Simulation summary

With r²SCAN, we obtain for the lithium promethium yttrium sulfide Li3Pm2YS6 (space group C2/m) (remark: 4f levels left out) a calculated E_gap of 2.2 eV.
With HSE, we obtain for the (110) facet of AgSbO(SeO3)2 (space group Cmcm) (terminated by O over half a plane of Ag, Se and 3 O, from the bulk band edges) a surface electron affinity of 3.7 eV.
With r²SCAN, we obtain for the Nb-Ir-Ga compound Nb3Ir4Ga (space group P4/mmm) a ρλ figure of merit along the worst transport axis of 13.8 ×10⁻¹⁶ Ω m².
With r²SCAN, we obtain for Sc6Ru5Ir (space group Immm) a Drude plasma frequency of 6.72 eV, an RMS Fermi velocity of 6.79 ×10⁵ m/s, a ρ0λ product of 8.05 ×10⁻¹⁶ Ω m², a minimum plasma energy ħω_p of 6.48 eV, a plasma frequency along the direction where it is highest of 7.11 eV and a product of resistivity and electron mean free path along the most favourable axis of 7.17 ×10⁻¹⁶ Ω m².
Calculations on Ca3WO6(10-1) deposited on Ag2SO4(011) with r²SCAN+rVV10 yield a work of separation of 1.19 J/m², a shortest interatomic distance across the interface of 2.10 Å and an interface dipole potential of 0.492 eV.
Calculations on the Ni-Pt compound NiPt2 (space group I4/mmm) with r²SCAN yield a net magnetization of 0.47 T and a Fermi-level spin polarization of -50 %.
With r²SCAN, we obtain for a 2D form of Mn2SSe2 (parallel bilayer, Se-on-Se stacking) a calculated E_gap of 0.0 eV.
Calculations on the strontium lead titanium oxide SrPbTi2O6 (space group Amm2) with r²SCAN yield a hull distance of 6 meV/atom, an E_coh per atom of 6.10 eV per atom, a theoretical density of 6.52 g/cm³ and a formation enthalpy with spin-orbit coupling of -2.961 eV per atom.
Calculations on antimony on the hafnium site in a-O0.6667Hf0.1667Si0.1667 with HSE (remark: this method missed its lab check; a learned potential made the glass) yield a σ[ε_vert(+1→0) − E_VBM] over sites of 0.26 eV, a σ[ε_vert(0→+1) − E_VBM] over sites of 0.29 eV, a σ[ε_vert(0→-1) − E_VBM] over sites of 0.27 eV and a σ[ε_vert(-1→0) − E_VBM] over sites of 0.23 eV.
Calculations on KLi6WO6 (space group R-3m) with r²SCAN+U yield a magnetic moment of 0.1 μ_B/atom.
In experiments on Sr2CoReO6 (I4/m), the volume is 12.30 Å³/atom (diffraction). With r²SCAN+U, we obtain for Sr2CoReO6 (space group R-3) a V/N of 12 Å³ per atom.
Calculations on n-type carriers in Na3BS3 (space group C2/c) with HSE06 + SOC yield a Seebeck coefficient S at T = 300 K and doping concentration 1e+18 cm⁻³ of -622 μV/K, a Seebeck coefficient S at T = 300 K and doping concentration 1e+19 cm⁻³ of -425 μV/K, a Seebeck coefficient S at T = 300 K and doping concentration 1e+20 cm⁻³ of -236 μV/K and a Seebeck coefficient S at T = 300 K and doping concentration 1e+21 cm⁻³ of -94 μV/K.
With r²SCAN+rVV10, we obtain for the francium potassium iodide FrK5I6 (space group C2/m) a calculated E_gap of 4.4 eV.
Calculations on the La-Zn-Bi compound LaZnBi2 (space group I4/mmm) with r²SCAN+rVV10 yield a real part of the relative permittivity at 633 nm of 5.3 and an imaginary part of the dielectric function at 633 nm of 24.
With r²SCAN, we obtain for the (11-2) facet of Cu2CdSiSe3S (space group Cm) (terminated by Cu over S and, on the other side, terminated by Se over Si) a mean E_surf of 0.45 J/m² and a mean direction-averaged surface stress (tensile positive) of 0.2 N/m.
With r²SCAN, we obtain for the yttrium bismuth telluride Y2Bi2Te (space group P4/nmm) a magnetic moment of 0.0 μ_B/atom.
Calculations on the Ti-Nb-Mo compound Ti2NbMo3 (space group Imma) with r²SCAN yield a color coordinate L* of 78, an a* (CIELAB colour) of 1, a CIE b* of -1 and a C* value in CIELAB color space of 1.
Calculations on Tl2(OH)Cl (space group P21/m) with r²SCAN+rVV10 yield a hull distance of 16 meV/atom, an E_coh per atom of 3.24 eV per atom, a theoretical density of 7.41 g/cm³ and a formation enthalpy with spin-orbit coupling of -0.938 eV per atom.
Calculations on Zn2Pb2As3P (space group C2) with r²SCAN yield a DOS within ~0.2 eV of EF of 0.021 states/eV per atom.
Calculations on YCu4Ag (space group F-43m) with r²SCAN yield a V/N of 15 Å³ per atom.
Calculations on YCuSb2 (space group P4/nmm) with r²SCAN yield a heat of formation of -0.7 eV per atom.
With r²SCAN, we obtain for the lanthanum gadolinium zirconium oxide La3GdZr4O14 (space group R-3m) a magnetic moment of 0.3 μ_B/atom.
Calculations on the magnesium platinum germanide Mg7PtGe2 (space group P3m1) with r²SCAN yield a density of states at the Fermi level with spin-orbit coupling of 0.21 per eV per atom.
With r²SCAN, we obtain for RaAgO2 (space group P4/mmm) a V/N of 18 Å³ per atom.